Calculated properties

Holes in Sr2ZnP2 (Cmc21) was studied in HSE06+SOC, where its thermoelectric power at 600 K and a carrier density of 1e+18 cm⁻³ equals 544 μV/K, its thermoelectric power at 600 K and a carrier density of 1e+19 cm⁻³ equals 349 μV/K, its thermoelectric power at 600 K and a carrier density of 1e+20 cm⁻³ equals 182 μV/K and its thermoelectric power at 600 K and a carrier density of 1e+21 cm⁻³ equals 79 μV/K. Within PBEsol, Cs2SrZn2S4 (#12) is found to have a direction-averaged optical dielectric constant of 4.656 and an isotropically averaged refractive index n(λ → ∞) of 2.158. Within r2SCAN+D3(BJ), Ga2TaNbO8 (#3) is found to have a direction-averaged optical dielectric constant of 4.829 and an isotropically averaged refractive index n(λ → ∞) of 2.197. Within r2SCAN, Pd13As2 (P-1) is found to have a formation enthalpy of -0.2 eV/atom. BaMg2F8 (#12) was studied in r2SCAN shifted to the HSE06 gap, where its n(0) equals 1.51, its high-frequency dielectric constant ε∞ equals 2.28, its RI at 589 nm equals 1.53, its birefringence in the long-wavelength limit equals 0.179, its optical anisotropy Δn (589 nm) equals 0.204 and its Abbe's number equals 36. A nitrogen atom occupying a selenium lattice site (NSe) in ZnRh2Se4 (#227) was studied in r2SCAN with HSE06 band edges, where its (+1/0) defect level above the top of the valence band equals 0.56 eV, its (+1/0) defect level below the bottom of the conduction band equals 0.77 eV, its (0/−1) defect level above the top of the valence band equals 0.60 eV and its (0/−1) defect level below the bottom of the conduction band equals 0.73 eV. Within r2SCAN+rVV10, the (311) surface of Pt3Al (Pm-3m) (3.5 Å film) (remark: doubtful: the cells may differ in a second way, such as a distortion that only some of them made, so their differences needn't come from the stated change) is found to have an electron work function of 5.2 eV. Within r2SCAN+rVV10 with HSE06 band edges, a carbon atom occupying an arsenic lattice site (CAs) in Ba2Sr3As4 (#14) (atomic position 4e: 0.0, 0.11, 0.61) is found to have a number of unpaired spins in charge state +1 of 2, a number of unpaired spins in charge state 0 of 1 and a number of unpaired spins in charge state -1 of 0.00. La8Mg2Al (#12) was studied in r2SCAN, where its bulk modulus B0 equals 32 GPa. Within MS-PBEl, L10 PtMn (ε_[100] = +2.25%, uniaxial) (remark: doubtful: the run may have ended in a false, metastable or unconverged electronic or spin state) is found to have an average DOS within approximately ±0.4 eV of the Fermi level of 0.416 states/eV per atom and a highest spin magnetic moment among all atomic sites of 3.834 μB. Measurements on unstrained PtMn (P4/mmm) find an ordered moment of 4.3 μB (for Mn, atomically ordered). Eu5Re2O12 (#12) was studied in r2SCAN, where its electronic density of states at the Fermi level N(EF) equals 0.70 per eV per atom. C4H4ILiO5 (#14) was studied in r2SCAN+rVV10 shifted to the HSE06 gap, where its RI at 589 nm (vibration direction 30° from a) equals 1.63, its principal index of refraction at λ = 589 nm with vibration direction 12° from c equals 1.83 and its refractive index at 589 nm for light polarized along b equals 1.93. Within r2SCAN+U+rVV10, RbCoCl3 (#194) is found to have a modulus of rigidity (G) of 8.1 GPa, an elastic modulus (E) of 21.7 GPa, a Poisson's ratio ν of 0.35, a density ρ of 3.37 g/cc, a bulk modulus −V(∂P/∂V) of 23.7 GPa and a universal elastic anisotropy (AU) of 7.9. Within r2SCAN, RbRa4F10 (#139) is found to have an occupation n_4p per Rb atom of 6.0, a centre of gravity of the occupied Rb 4p states with respect to the Fermi energy of -6.26 eV, an occupation n_2p per F atom of 5.8 and a centre of gravity of the occupied F 2p states with respect to the Fermi energy of -0.78 eV. Within r2SCAN, Y2MgIr4Ge3 (#115) is found to have an avg. Bader vol. (Y) of 15.1 Å^3, an avg. Bader vol. (Mg) of 5.4 Å^3, an avg. Bader vol. (Ir) of 24.4 Å^3 and an avg. Bader vol. (Ge) of 15.6 Å^3. Within r2SCAN, Lu2Cu2O5(0 0 1) surface (#33) (terminated by half a layer of O over Cu, from the bulk band edges) is found to have a surface ionization energy of 6.0 eV. Ti3SnO8 (#71) was studied in B3LYP, where its theoretical direct gap Eg^dir equals 3.62 eV, its theoretical band-gap energy (incl. SOC) equals 3.62 eV, its density ρ equals 4.91 g/cc and its formation energy with respect to competing phases equals 61 meV per atom. YAuSi (#194) was studied in PBEsol, where its lowest optical phonon frequency at Γ (imaginary shown as negative) equals -61.45 cm-1. Within LAK, marcasite CrSb2 is found to have a lattice parameter along the a axis of 6.238 angstrom, a b-axis length of 7.143 angstrom and a lattice constant c of 3.383 angstrom. Experimentally, it has a = 6.027, b = 6.874, c = 3.272 Å (diffraction, on the paper's own axes). Within PBEsol, ScPd2Si2 (I4/mmm) is found to have a formation enthalpy of -0.9 eV/atom. The Mössbauer signal from 119Sn nuclei in CsRbSnTeS2 (#12) was studied in r2SCAN+rVV10, where its isomer shift at Sn nuclei (CaSnO3 or SnO2 standard) equals 1.45 mm/s, its QS(Sn) equals 1.28 mm/s, its EFG Vzz (Sn) equals -13.8 ×10²¹ V/m² and its Sn quadrupolar asymmetry parameter ηQ equals 0.87. Pd8SiS (#81) (wavelength: 633, thickness: 10) was studied in PBEsol, where its CIE b* equals 5, its C* (CIE L*C*h) equals 6, its solar absorptivity of a planar surface equals 39 %, its visible light transmittance of a film 10 nm thick equals 28 %, its width of the hyperbolic energy window equals 0.00 eV and its reflectance contrast between polarisations at 633 nm equals 1 points. Within r2SCAN, CrH2 (I4/mmm) is found to have a largest atom-resolved magnetic moment of 2.45 μB, a saturation magnetization of 0.00 T, a magnitude of the spin polarisation P at the Fermi energy of 0.00 % and a magnetic energy difference ΔE = E_other − EFM (lowest-energy other order) of -9 meV per magnetic atom. Within r2SCAN, ZnCo2Se4 (Fd-3m) is found to have a highest LO frequency of the IR-active modes of 304 cm-1.